Calculated properties

rhombohedral Na3Ag3W2O6F6 [R-3] by r2SCAN shifted to the HSE06 gap -> n⊥c (λ = 589 nm) 1.95, nc(589 nm) 1.78
tetragonal BeCdSn2P4 [I-4], mobile holes (h⁺) by r2SCAN+SOC -> max. power factor/τ (Seebeck magnitude ≥ 100 μV/K, T = 300 K) 9.2 ×10¹⁰ W/(m K² s), max. power factor/τ (Seebeck magnitude ≥ 100 μV/K, T = 600 K) 40 ×10¹⁰ W/(m K² s)
monoclinic SnGeSSe3 [P2_1/m], under biaxial strain of +4.5% in the (100) plane, other dimensions fixed by HSE06+D3 -> calculated bandgap 1.1 eV
monoclinic SrTiOsO6 [C2] by DFT-r2SCAN -> hull distance 24 meV atom⁻¹, cohesive energy 5.89 eV/atom, D_calc 5.65 g cm⁻³, formation energy E_f calculated with spin–orbit coupling (SOC) -2.380 eV/atom
rhombohedral HgIn2NpCl6 [R3] by r2SCAN+rVV10 -> magnitude of the Np spin magnetic moment with spin-orbit coupling 2.73 μB, total spin moment M_spin with spin–orbit coupling (SOC) 2.87 μB per formula unit
Mg3Pt [P63cm] by DFT-r2SCAN -> heat of formation -0.6 eV/atom [observed: formation enthalpy = -215.6 kJ/mol (powder, 298 K, solution calorimetry)]
Mn2CoAl2B2 [Cmmm] by DFT-r2SCAN -> heat of formation -0.4 eV/atom
trigonal CsScHgF6 [P312], O atom occupying a F lattice site, 5.56% O doping by DD-r2SCANH -> calculated widest gap in the density of states around EF 7.469 eV, calculated energy gap between occupied and unoccupied states 7.469 eV, total spin magnetic moment of the cell 1 μB, largest local spin magnetic moment μ_spin 0.917 μB
Na6NiF8 [Fm-3m] by DFT-HSE06 -> maximum magnitude of the atomic-sphere moment μ(Ni) 1.75 μB
tetragonal HfVPd6 [P4/mmm] by DFT-r2SCAN -> L* value 83, CIELAB a* (+ red, − green) 0.00, b* value -3, C* 3
monoclinic ZnInTiF6 [C2/c] by r2SCAN+U -> rate of change of the band gap with pressure -8.7 meV/GPa, calculated change in band gap per unit volumetric strain 0.28 eV, calculated slope of the minimum direct gap vs. ln(V/V0) 0.26 eV, volume dependence of the magnetic moment, ∂ln m/∂ln V -0.01, B 32.2 GPa
monoclinic YCu2O4(111) slab [C2/c], terminated by O over O and YO, from the bulk band edges by DFT-r2SCAN -> E_vac − E_CBM 4.9 eV
In5Ga3As8 [C2/m] by DFT-r2SCAN -> D_calc 6.696 g cm⁻³, average nearest-neighbor distance 2.720 Å, unit-cell parameter a 13.60 Å, lattice parameter b 7.870 Å, c-axis lattice parameter 6.793 Å, angle between the a and c axes of the conventional cell 109.3 deg
trigonal Pd2In3 [P-3m1], inner-shell 3d electrons of Pd atoms, reference: palladium, in space group 225 by DFT-r2SCAN -> binding energy with respect to EF 336.65 eV, ΔBE 1.57 eV, initial-state contribution to the core-level shift 0.82 eV, final-state contribution to the core-level shift 0.75 eV
SrPd3Bi3 [P63/m] by r2SCAN+rVV10 -> real relative permittivity (n² − k²) at 633 nm -2.7, imaginary permittivity ε″ at 633 nm 17
orthorhombic scandium monoselenide (ScSe) [Cmcm] by r2SCAN+rVV10 -> reflectivity (450 nm) 16 %, reflectivity (550 nm) 31 %, reflectivity (633 nm) 47 %, reflectivity (650 nm) 49 %
In2TeO6 [P321] by r2SCAN+rVV10 -> magnetization M 0.0 μB/atom
hexagonal Tc3Fe2Si3(11-20) slab [P6_3/mcm] by DFT-r2SCAN -> vacuum work function 4.8 eV
Y2Ni2GeSi [P-6m2] by DFT-r2SCAN -> cell volume per atom 18 Å^3/atom
Sc4CoAu3 [P4/mmm] by DFT-r2SCAN -> single-crystal elastic constant C11 162 GPa, single-crystal elastic constant C12 84.1 GPa, single-crystal elastic constant C13 89.2 GPa, single-crystal elastic constant C33 166 GPa, single-crystal elastic constant C44 55.0 GPa, single-crystal elastic constant C66 51.4 GPa
monoclinic KCuF6 [C2/m] by r2SCAN shifted to the HSE06 gap -> calculated absorption onset relative to the band gap 0.26 eV, direct-transition absorption onset at α = 10 × 10⁴ cm⁻¹ 2.96 eV, direct optical absorption coefficient α at λ = 589 nm 0.00 per μm, maximum theoretical PV efficiency for a 0.5-micrometer-thick absorber (direct absorption only) 7.7 %
Ti8Nb2Rh [C2/m] by DFT-r2SCAN -> titanium 3d occupation number per atom 2.9, mean energy of the filled titanium 3d states measured from the Fermi level -1.35 eV, niobium 4d occupation number per atom 4.5, mean energy of the filled niobium 4d states measured from the Fermi level -1.66 eV, rhodium 4d occupation number per atom 8.3, mean energy of the filled rhodium 4d states measured from the Fermi level -3.45 eV
CdZnSe2 [Pmn21], Se vacancy, site 2a at 0 0.1 0.61 by DFT-HSE06 -> (0/2+) transition level above the valence band 0.73 eV, (0/2+) transition level below the conduction band 1.12 eV
tetragonal RbInS2 [I-4m2] by mBJ -> calculated bandgap 2.9 eV
triclinic MnGaIBr4 [P-1] by r2SCAN+U+rVV10 -> hull distance 33 meV atom⁻¹, D_calc 4.21 g cm⁻³, formation energy E_f calculated with spin–orbit coupling (SOC) -0.953 eV/atom
tetragonal iron antimonate (FeSbO4) [I-4m2] by DFT-HSE06 -> maximum magnitude of the atomic-sphere moment μ(Fe) 4.02 μB
AlGaSb2 [R3m], 1 + 1 superlattice by DFT-PBEsol -> calculated bandgap 0.3 eV
tetragonal TiCu3Al2 [P4/mmm] by MS1 -> average DOS within approximately ±0.2 eV of the Fermi level 0.316 states/eV per atom, spin polarization near EF 5.05 %, largest local spin magnetic moment μ_spin 0.654 μB
1:2 ordered perovskite barium calcium tantalate by DFT-r2SCAN -> total (electronic + ionic) dielectric constant 45 [observed: static permittivity = 30 (perovskite, ceramic, microwave, 7 GHz)]
6H-Ba4Ta2O9(0001) slab [P6_3/m], terminated by a half layer of Ba over 3 O by DFT-r2SCAN -> isotropic surface stress f (tensile positive) 0.3 N/m
Li2HfF6 [P-31m], O on F's site by r2SCAN with HSE06 band edges -> (+/2+) double donor level below the conduction band 8.85 eV, (0/+) donor level above the valence band 2.29 eV, donor ionization energy (0/+) 7.62 eV, acceptor ionization energy (-/0) 4.44 eV, (-/0) acceptor level below the conduction band 5.46 eV
rhombohedral Sc4RuPt2 [R-3m] by DFT-r2SCAN -> imaginary dielectric function ε2 (interband only) at 0.5 eV 13, imaginary dielectric function ε2 (interband only) at 0.75 eV 13, imaginary dielectric function ε2 (interband only) at 1 eV 22, imaginary dielectric function ε2 (interband only) at 1.25 eV 32, imaginary dielectric function ε2 (interband only) at 1.5 eV 32, imaginary dielectric function ε2 (interband only) at 2 eV 14